Task: estimate the r2SCAN meta-GGA result for monoclinic Ba-Pd-In compound Ba3Pd4In2 (C2/m).
Answer: energy above hull (E_hull) 51 meV/atom, atomization energy per atom 3.66 eV/atom, N(E_F) 0.43 per eV per atom, unrenormalised electronic heat capacity coefficient 9.00 mJ/(mol K²) and density 7.24 g/cm³

Task: estimate the r2SCAN meta-GGA result for tetragonal Cr-Ni-Ga compound Cr2Ni9Ga (P4/mmm).
Answer: energy above hull (E_hull) 15 meV/atom, atomization energy per atom 4.39 eV/atom, N(E_F) 1.01 per eV per atom, unrenormalised electronic heat capacity coefficient 28.4 mJ/(mol K²) and density 8.84 g/cm³

Task: estimate the r2SCAN meta-GGA result for Sr3Ag4Sn7 (C2/m).
Answer: energy above hull (E_hull) 35 meV/atom, atomization energy per atom 3.20 eV/atom, N(E_F) 0.35 per eV per atom, unrenormalised electronic heat capacity coefficient 11.6 mJ/(mol K²), density 6.91 g/cm³ and formation energy per atom including spin-orbit coupling -0.366 eV/atom

Task: estimate the r2SCAN meta-GGA result for tetragonal cobalt platinum phosphide CoPtP (P4/nmm).
Answer: energy above hull (E_hull) 50 meV/atom, atomization energy per atom 5.02 eV/atom, N(E_F) 0.24 per eV per atom, unrenormalised electronic heat capacity coefficient 1.68 mJ/(mol K²), density 12.58 g/cm³ and formation energy per atom including spin-orbit coupling -0.400 eV/atom

Q: What does r2SCAN meta-GGA give for Ca2RhTiO6 (P21/c)?
A: The energy above hull (E_hull) is 22 meV/atom, the atomization energy per atom is 5.79 eV/atom, the N(E_F) is 0.40 per eV per atom, the unrenormalised electronic heat capacity coefficient is 9.4 mJ/(mol K²) and the density is 4.85 g/cm³.

Task: estimate the r2SCAN meta-GGA result for trigonal Pd-Au-Sn compound Pd2AuSn2 (P3m1).
Answer: energy above hull (E_hull) 45 meV/atom, atomization energy per atom 3.99 eV/atom, N(E_F) 0.33 per eV per atom, unrenormalised electronic heat capacity coefficient 3.95 mJ/(mol K²), density 11.02 g/cm³ and formation energy per atom including spin-orbit coupling -0.352 eV/atom

Task: estimate the r2SCAN meta-GGA result for orthorhombic Y-Pt-Au compound Y2PtAu (Pmc2_1).
Answer: energy above hull (E_hull) 0.0 meV/atom, atomization energy per atom 5.49 eV/atom, N(E_F) 0.56 per eV per atom, unrenormalised electronic heat capacity coefficient 5.28 mJ/(mol K²), density 10.32 g/cm³ and formation energy per atom including spin-orbit coupling -1.160 eV/atom

Task: estimate the r2SCAN meta-GGA result for monoclinic Mn-Ga-Al compound Mn3Ga2Al2 (C2/m).
Answer: energy above hull (E_hull) 37 meV/atom, atomization energy per atom 3.45 eV/atom, N(E_F) 0.38 per eV per atom, unrenormalised electronic heat capacity coefficient 6.30 mJ/(mol K²) and density 6.01 g/cm³

Q: What does r2SCAN meta-GGA give for cubic Hf-Co-Ir-In compound HfCoIrIn (F-43m)?
A: The energy above hull (E_hull) is 0.0 meV/atom, the atomization energy per atom is 5.73 eV/atom, the N(E_F) is 0.28 per eV per atom, the unrenormalised electronic heat capacity coefficient is 2.68 mJ/(mol K²), the density is 13.88 g/cm³ and the formation energy per atom including spin-orbit coupling is -0.574 eV/atom.

Task: estimate the r2SCAN meta-GGA result for CsCl-type AlOs.
Answer: energy above hull (E_hull) 30 meV/atom, atomization energy per atom 6.30 eV/atom, N(E_F) 0.62 per eV per atom, unrenormalised electronic heat capacity coefficient 2.92 mJ/(mol K²), density 13.4 g/cm³ and formation energy per atom including spin-orbit coupling -0.433 eV/atom
Experimentally, it has a density of 13.288 g/cm³ (X-ray) and a formation enthalpy of -77 kJ/mol (powder, direct synthesis calorimetry).

Q: What does r2SCAN+rVV10 give for Ba4AuSe3 (Pm-3m)?
A: The energy above hull (E_hull) is 90 meV/atom, the atomization energy per atom is 4.50 eV/atom, the N(E_F) is 0.33 per eV per atom, the unrenormalised electronic heat capacity coefficient is 6.16 mJ/(mol K²), the density is 5.64 g/cm³ and the formation energy per atom including spin-orbit coupling is -1.899 eV/atom.

Task: estimate the r2SCAN meta-GGA result for monoclinic Ba-Mg-Au compound Ba8Mg2Au (C2/m).
Answer: energy above hull (E_hull) 37 meV/atom, atomization energy per atom 2.25 eV/atom, N(E_F) 0.81 per eV per atom, unrenormalised electronic heat capacity coefficient 20.9 mJ/(mol K²), density 4.19 g/cm³ and formation energy per atom including spin-orbit coupling -0.149 eV/atom

Task: estimate the r2SCAN+rVV10 result for trigonal barium strontium platinum arsenide BaSrPt2As2 (P-3m1).
Answer: energy above hull (E_hull) 23 meV/atom, atomization energy per atom 4.88 eV/atom, N(E_F) 0.71 per eV per atom, unrenormalised electronic heat capacity coefficient 10.02 mJ/(mol K²), density 8.66 g/cm³ and formation energy per atom including spin-orbit coupling -1.098 eV/atom

Q: What does r2SCAN meta-GGA give for tetragonal Fe-Co compound FeCo5 (P4/mmm)?
A: The energy above hull (E_hull) is 74 meV/atom, the atomization energy per atom is 4.72 eV/atom, the N(E_F) is 0.61 per eV per atom, the unrenormalised electronic heat capacity coefficient is 8.70 mJ/(mol K²) and the density is 8.82 g/cm³.

Task: estimate the r2SCAN meta-GGA result for monoclinic nickel palladium germanide Ni2PdGe2 (Pm).
Answer: energy above hull (E_hull) 92 meV/atom, atomization energy per atom 4.51 eV/atom, N(E_F) 0.43 per eV per atom, unrenormalised electronic heat capacity coefficient 5.00 mJ/(mol K²) and density 9.16 g/cm³

Q: What does r2SCAN meta-GGA give for rhombohedral Y-Rh-Zn compound Y3Rh4Zn (R-3m)?
A: The energy above hull (E_hull) is 38 meV/atom, the atomization energy per atom is 5.21 eV/atom, the N(E_F) is 0.32 per eV per atom, the unrenormalised electronic heat capacity coefficient is 6.00 mJ/(mol K²) and the density is 8.49 g/cm³.

Task: estimate the r2SCAN+rVV10 result for NbTe4 (P4/ncc).
Answer: energy above hull (E_hull) 0.0 meV/atom, atomization energy per atom 3.74 eV/atom, N(E_F) 0.15 per eV per atom, unrenormalised electronic heat capacity coefficient 1.75 mJ/(mol K²), density 6.75 g/cm³ and formation energy per atom including spin-orbit coupling -0.379 eV/atom

Task: estimate the r2SCAN meta-GGA result for orthorhombic Sr-Pd-Zn compound Sr3Pd3Zn2 (Cmcm).
Answer: energy above hull (E_hull) 20 meV/atom, atomization energy per atom 3.15 eV/atom, N(E_F) 0.40 per eV per atom, unrenormalised electronic heat capacity coefficient 7.60 mJ/(mol K²) and density 6.25 g/cm³

Task: estimate the r2SCAN meta-GGA result for rhombohedral Y-Rh-Ga-Al compound YRh4Ga2Al (R-3m).
Answer: energy above hull (E_hull) 41 meV/atom, atomization energy per atom 5.28 eV/atom, N(E_F) 0.24 per eV per atom, unrenormalised electronic heat capacity coefficient 4.56 mJ/(mol K²) and density 9.21 g/cm³

Task: estimate the r2SCAN meta-GGA result for Sc2ZrAs2 (P4/mbm).
Answer: energy above hull (E_hull) 83 meV/atom, atomization energy per atom 5.12 eV/atom, N(E_F) 0.50 per eV per atom, unrenormalised electronic heat capacity coefficient 5.95 mJ/(mol K²) and density 5.59 g/cm³

Q: What does r2SCAN meta-GGA give for MoSi (Pnma)?
A: The energy above hull (E_hull) is 86 meV/atom, the atomization energy per atom is 5.49 eV/atom, the N(E_F) is 0.11 per eV per atom, the unrenormalised electronic heat capacity coefficient is 0.50 mJ/(mol K²) and the density is 7.36 g/cm³.

Task: estimate the r2SCAN meta-GGA result for rhombohedral Sc8CTe4Se3 (R-3m).
Answer: energy above hull (E_hull) 39 meV/atom, atomization energy per atom 4.98 eV/atom, N(E_F) 0.40 per eV per atom, unrenormalised electronic heat capacity coefficient 14.9 mJ/(mol K²), density 5.32 g/cm³ and formation energy per atom including spin-orbit coupling -1.444 eV/atom

Task: estimate the r2SCAN meta-GGA result for Ba4SrNb3O12 (Im-3m).
Answer: energy above hull (E_hull) 66 meV/atom, atomization energy per atom 6.27 eV/atom, N(E_F) 0.26 per eV per atom, unrenormalised electronic heat capacity coefficient 12.4 mJ/(mol K²) and density 6.13 g/cm³

Q: What does r2SCAN meta-GGA give for tetragonal Ru-Pd-Ga compound Ru4PdGa5 (P4/mmm)?
A: The energy above hull (E_hull) is 23 meV/atom, the atomization energy per atom is 4.75 eV/atom, the N(E_F) is 0.61 per eV per atom, the unrenormalised electronic heat capacity coefficient is 14.3 mJ/(mol K²) and the density is 10.45 g/cm³.

Q: What does r2SCAN meta-GGA give for Sr2Ni16Al (R3m)?
A: The energy above hull (E_hull) is 52 meV/atom, the atomization energy per atom is 4.35 eV/atom, the N(E_F) is 0.99 per eV per atom, the unrenormalised electronic heat capacity coefficient is 44.1 mJ/(mol K²) and the density is 7.71 g/cm³.

Q: What does r2SCAN meta-GGA give for tetragonal Mg-Pt compound MgPt4 (I4/m)?
A: The energy above hull (E_hull) is 84 meV/atom, the atomization energy per atom is 5.32 eV/atom, the N(E_F) is 0.94 per eV per atom, the unrenormalised electronic heat capacity coefficient is 11.10 mJ/(mol K²), the density is 17.42 g/cm³ and the formation energy per atom including spin-orbit coupling is -0.415 eV/atom.

Q: What does r2SCAN meta-GGA give for orthorhombic Y-Rh-Cu compound Y4RhCu3 (Pmm2)?
A: The energy above hull (E_hull) is 3 meV/atom, the atomization energy per atom is 4.61 eV/atom, the N(E_F) is 0.61 per eV per atom, the unrenormalised electronic heat capacity coefficient is 11.60 mJ/(mol K²) and the density is 6.28 g/cm³.

Task: estimate the r2SCAN+rVV10 result for tetragonal Pd-Pt-Bi compound PdPtBi4 (P4/mmm).
Answer: energy above hull (E_hull) 36 meV/atom, atomization energy per atom 3.67 eV/atom, N(E_F) 0.33 per eV per atom, unrenormalised electronic heat capacity coefficient 4.62 mJ/(mol K²), density 12.16 g/cm³ and formation energy per atom including spin-orbit coupling -0.126 eV/atom

Q: What does r2SCAN meta-GGA give for tetragonal Ni-Pd-Al compound NiPdAl2 (P4/mmm)?
A: The energy above hull (E_hull) is 63 meV/atom, the atomization energy per atom is 4.72 eV/atom, the N(E_F) is 0.35 per eV per atom, the unrenormalised electronic heat capacity coefficient is 3.32 mJ/(mol K²) and the density is 6.96 g/cm³.

Q: What does r2SCAN meta-GGA give for hexagonal Y-Mg-Ir-Pd compound Y3Mg3IrPd2 (P-62m)?
A: The energy above hull (E_hull) is 10 meV/atom, the atomization energy per atom is 4.34 eV/atom, the N(E_F) is 0.60 per eV per atom, the unrenormalised electronic heat capacity coefficient is 12.78 mJ/(mol K²), the density is 6.44 g/cm³ and the formation energy per atom including spin-orbit coupling is -0.683 eV/atom.

Q: What does r2SCAN meta-GGA give for monoclinic Pt-Ag compound Pt4Ag7 (Cm)?
A: The energy above hull (E_hull) is 36 meV/atom, the atomization energy per atom is 3.92 eV/atom, the N(E_F) is 0.38 per eV per atom, the unrenormalised electronic heat capacity coefficient is 10.0 mJ/(mol K²), the density is 14.14 g/cm³ and the formation energy per atom including spin-orbit coupling is -0.012 eV/atom.

Q: What does r2SCAN meta-GGA give for hexagonal rhodium platinum zinc germanide RhPtZn4Ge2 (P-6m2)?
A: The energy above hull (E_hull) is 71 meV/atom, the atomization energy per atom is 3.40 eV/atom, the N(E_F) is 0.19 per eV per atom, the unrenormalised electronic heat capacity coefficient is 3.52 mJ/(mol K²), the density is 9.44 g/cm³ and the formation energy per atom including spin-orbit coupling is -0.302 eV/atom.